## InCuSeS (R3m)
HSE06 hybrid DFT results
theoretical band gap: 0.00 eV
experiment: InCuSeS (alloy, I-42d): band gap = 1.2 eV

## intermetallic MgIrRhAl(110) slab (F-43m), 4.3 Å thick film
optB88-vdW results
theoretical band gap: 0.00 eV

## LiMnF4 (P21/c), (001) surface, 13.1 Å film
HISS results
theoretical band gap: 5.36 eV

## ScSbTe (P4/nmm), keeping the ScSbSe lattice
WC results
theoretical band gap: 0.00 eV

## Cd2MgTe2S (Imm2)
r²SCAN+rVV10 results
theoretical band gap: 1.53 eV

## Sr4SnO6 (R-3c)
HSE06 hybrid DFT results
theoretical band gap: 4.69 eV

## intermetallic Y5ZnGa2 (I4/mcm)
r2SCAN meta-GGA results
theoretical band gap: 0.00 eV

## intermetallic YGaAl (Pnma)
r2SCAN meta-GGA results
theoretical band gap: 0.00 eV

## CuTa3O8 (copper tantalum oxide) (Ibam)
HSE06 hybrid DFT results
theoretical band gap: 2.56 eV

## Rb2CuI3 (C2/c)
r²SCAN+rVV10 results
theoretical band gap: 2.86 eV

## GdH3 (gadolinium hydride) (P63/mmc)
HSE06 hybrid DFT results
theoretical band gap: 0.22 eV
experiment: GdH3 (P-3c1): optical gap = 2.55 eV (at an unstated temperature, by optical transmission, on a film)

## BaAsS2 (C2)
HSE06 hybrid DFT results
theoretical band gap: 2.11 eV

## Ta2Li2O3F6 (P3121)
HSE06 hybrid DFT results
theoretical band gap: 5.50 eV

## SrTlBr2Cl (Cmcm)
HSE06 hybrid DFT results
theoretical band gap: 4.57 eV

## intermetallic Zr8Ta (I4/mmm)
r2SCAN meta-GGA results
theoretical band gap: 0.00 eV

## MoTe1.267Se0.733 (P63/mmc), chemically disordered alloy
HSE06 hybrid DFT results
theoretical band gap: 1.29 eV